Computed values

We ran PBEsol+DMFT on orthorhombic NbTi3CN3 (Pmm2) and found that its electronic specific heat coefficient is 8.112 mJ/(mol K²).
When WPd5Pt6 (Immm) is calculated with r2SCAN, the convex hull distance ΔE_hull is 0.0 meV atom⁻¹, the crystal binding energy relative to isolated atoms is 5.38 eV per atom, the density of states at the Fermi energy is 1.06 per eV per atom, the Sommerfeld parameter γ from the bare DOS at EF is 29.9 mJ/(mol K²), the D_calc is 17.33 g/cm3 and the formation energy with SOC is -0.158 eV per atom.
When Au4ZnIn2Sn3 (P3m1) is calculated with r2SCAN, the convex hull distance ΔE_hull is 23 meV atom⁻¹, the crystal binding energy relative to isolated atoms is 3.15 eV per atom, the density of states at the Fermi energy is 0.34 per eV per atom, the Sommerfeld parameter γ from the bare DOS at EF is 8.0 mJ/(mol K²), the D_calc is 10.55 g/cm3 and the formation energy with SOC is -0.188 eV per atom.
We ran PBEsol+DMFT on tetragonal Ir6CrZr (P4/mmm) (with the lattice vectors of VCrIr6) and found that its electronic specific heat coefficient is 16.496 mJ/(mol K²).
When rhombohedral Co3Mg2CuO8 (R3m) is calculated with r²SCAN+U, the heat capacity Cv at 50 K is 15 J/(mol K), the heat capacity Cv at 100 K is 64 J/(mol K), the heat capacity Cv at 200 K is 176 J/(mol K), the heat capacity Cv at 298 K is 245 J/(mol K), the heat capacity Cv at 600 K is 318 J/(mol K) and the heat capacity Cv at 1000 K is 337 J/(mol K).
When orthorhombic CuV3 (Cmmm) is calculated with r2SCAN, the lowest zone-center optical phonon frequency (negative if imaginary) is 94.74 cm⁻¹, the directionally averaged linear coefficient of thermal expansion (CTE) at 300 K is 8.903 ppm/°C, the overall Grueneisen parameter (T = 300 K) is 1.618, the isobaric heat capacity Cp at T = 300 K is 95.08 J/(mol K) and the S_298.15 is 111.96 J/(mol K).
When HgZnTe2 (Pna21) is calculated with r²SCAN+rVV10, the heat capacity Cv at 50 K is 51.6 J/(mol K), the heat capacity Cv at 100 K is 80.0 J/(mol K), the heat capacity Cv at 200 K is 94.0 J/(mol K), the heat capacity Cv at 298 K is 97.2 J/(mol K), the heat capacity Cv at 600 K is 99.2 J/(mol K) and the heat capacity Cv at 1000 K is 99.6 J/(mol K).
We ran r2SCAN on LaIr4Sn6 (I-42m) and found that its convex hull distance ΔE_hull is 0.0 meV atom⁻¹, its crystal binding energy relative to isolated atoms is 5.21 eV per atom, its density of states at the Fermi energy is 0.31 per eV per atom, its Sommerfeld parameter γ from the bare DOS at EF is 8.0 mJ/(mol K²), its D_calc is 11.17 g/cm3 and its formation energy with SOC is -0.466 eV per atom.
We ran r2SCAN on trigonal Al5GaN6 (P31m) and found that its lowest zone-center optical phonon frequency (negative if imaginary) is 212.8 cm⁻¹, its directionally averaged linear coefficient of thermal expansion (CTE) at 300 K is 3.043 ppm/°C, its overall Grueneisen parameter (T = 300 K) is 0.796, its isobaric heat capacity Cp at T = 300 K is 184.0 J/(mol K) and its S_298.15 is 126.6 J/(mol K).
Measurements on Ti2Er2O7 (Fd-3m) find a heat capacity of 219 J/(mol K) (298.15 K, adiabatic calorimetry). When pyrochlore Ti2Er2O7 is calculated with r2SCAN, the heat capacity Cv at 50 K is 44 J/(mol K), the heat capacity Cv at 100 K is 94 J/(mol K), the heat capacity Cv at 200 K is 172 J/(mol K), the heat capacity Cv at 298 K is 213 J/(mol K), the heat capacity Cv at 600 K is 255 J/(mol K) and the heat capacity Cv at 1000 K is 267 J/(mol K).
When orthorhombic Zn2SrAsP (Pnma) is calculated with PET-MAD, harmonic, on a structure that the potential relaxed and DFT didn't, the MLIP ratio of the top to the bottom of the first phonon gap (1 if gapless) is 1.03, the zero-point energy from a machine-learned potential is 28.8 meV atom⁻¹ and the MLIP vibrational entropy S_vib at 298 K is 181.0 J/(mol K).
When cubic SnLiCo2 (Fm-3m) is calculated with PBEsol+DMFT, the electronic specific heat coefficient is 7.540 mJ/(mol K²).
We ran r2SCAN on rhombohedral SnMgSe2 (R-3m) and found that its lowest zone-center optical phonon frequency (negative if imaginary) is 51.97 cm⁻¹, its directionally averaged linear coefficient of thermal expansion (CTE) at 300 K is 24.25 ppm/°C, its CTE perpendicular to c at 300 K is 21.37 ppm/°C, its CTE ∥ c at 300 K is 30.02 ppm/°C, its overall Grueneisen parameter (T = 300 K) is 2.610 and its isobaric heat capacity Cp at T = 300 K is 102.16 J/(mol K).
When orthorhombic InCuZr (Cmcm) is calculated with r2SCAN, the convex hull distance ΔE_hull is 29 meV atom⁻¹, the crystal binding energy relative to isolated atoms is 4.30 eV per atom, the density of states at the Fermi energy is 0.46 per eV per atom, the Sommerfeld parameter γ from the bare DOS at EF is 3.24 mJ/(mol K²) and the D_calc is 8.18 g/cm3.
We ran r²SCAN+rVV10 on monoclinic ScAg2Te3 (P2_1/m) and found that its convex hull distance ΔE_hull is 92 meV atom⁻¹, its crystal binding energy relative to isolated atoms is 3.56 eV per atom, its density of states at the Fermi energy is 0.38 per eV per atom, its Sommerfeld parameter γ from the bare DOS at EF is 5.40 mJ/(mol K²), its D_calc is 6.37 g/cm3 and its formation energy with SOC is -0.550 eV per atom.
We ran r2SCAN on orthorhombic TaInO4 (Pnc2) and found that its vib. entropy (50 K) is 7.2 J/(mol K), its vib. entropy (100 K) is 28.8 J/(mol K), its vib. entropy (200 K) is 76.2 J/(mol K), its vib. entropy (298 K) is 117.0 J/(mol K), its vib. entropy (600 K) is 205.8 J/(mol K) and its vib. entropy (1000 K) is 279.0 J/(mol K).
Experimentally, Pd3B (Pnma) has a density of 10.925 g/cm³ (X-ray). We ran r2SCAN on orthorhombic Pd3B (Imm2) and found that its convex hull distance ΔE_hull is 43 meV atom⁻¹, its crystal binding energy relative to isolated atoms is 4.85 eV per atom, its density of states at the Fermi energy is 0.30 per eV per atom, its Sommerfeld parameter γ from the bare DOS at EF is 2.88 mJ/(mol K²) and its D_calc is 10.46 g/cm3.
When LaWFe11 (Imm2) is calculated with r2SCAN, the convex hull distance ΔE_hull is 117 meV atom⁻¹, the crystal binding energy relative to isolated atoms is 4.75 eV per atom, the density of states at the Fermi energy is 0.64 per eV per atom, the Sommerfeld parameter γ from the bare DOS at EF is 19.6 mJ/(mol K²), the D_calc is 8.65 g/cm3 and the formation energy with SOC is 0.118 eV per atom.
We ran r2SCAN on trigonal Ir2CaP2 (P3_221) and found that its heat capacity Cv at 50 K is 28.0 J/(mol K), its heat capacity Cv at 100 K is 63.0 J/(mol K), its heat capacity Cv at 200 K is 96.5 J/(mol K), its heat capacity Cv at 298 K is 109.5 J/(mol K), its heat capacity Cv at 600 K is 120.5 J/(mol K) and its heat capacity Cv at 1000 K is 123.0 J/(mol K).
When rhombohedral Ra4Mn3CmO12 (R-3m) is calculated with r²SCAN+U, the convex hull distance ΔE_hull is 7 meV atom⁻¹, the density of states at the Fermi energy is 0.14 per eV per atom, the Sommerfeld parameter γ from the bare DOS at EF is 0.40 ×10⁻⁴ k_B/K per atom, the D_calc is 8.58 g/cm3, the net magnetic moment is 9 μB per formula unit and the formation energy with SOC is -2.642 eV per atom.
When orthorhombic Ga3Ag5 (Immm) is calculated with r2SCAN, the convex hull distance ΔE_hull is 60 meV atom⁻¹, the crystal binding energy relative to isolated atoms is 2.81 eV per atom, the density of states at the Fermi energy is 0.21 per eV per atom, the Sommerfeld parameter γ from the bare DOS at EF is 4.08 mJ/(mol K²) and the D_calc is 9.06 g/cm3.
We ran r2SCAN on orthorhombic MnCr2V (Immm) and found that its convex hull distance ΔE_hull is 28 meV atom⁻¹, its crystal binding energy relative to isolated atoms is 3.80 eV per atom, its density of states at the Fermi energy is 0.17 per eV per atom, its Sommerfeld parameter γ from the bare DOS at EF is 1.56 mJ/(mol K²) and its D_calc is 6.61 g/cm3.
When trigonal Sc3SeS2 (P-3m1) is calculated with first-order quasi-harmonic phonons in HSE06 (with r²SCAN's k-mesh correction), the coefficient of linear thermal expansion αL at 300 K, averaged over directions (HSE06 hybrid functional) is 14.6 ppm/°C, the linear expansion coefficient α averaged over 300–1000 K with the HSE06 hybrid functional is 15.6 ppm/°C, the thermodynamic Grüneisen parameter at 300 K calculated with the HSE06 hybrid functional is 2.08, the rate of pressure rise with temperature at constant volume (HSE06, 300 K) is 4.34 MPa/K, the Reuss bound on the bulk modulus at 300 K calculated with the HSE06 hybrid functional is 95.6 GPa and the HSE06 isobaric heat capacity at 300 K is 142.8 J/(mol K).
We ran PBEsol+DMFT on trigonal VTiN (P3m1) and found that its electronic specific heat coefficient is 2.844 mJ/(mol K²).